What is the atomic electron affinity of fluorine? It is 3.40 eV. Neon has no positive atomic electron affinity: its atomic anion is unbound.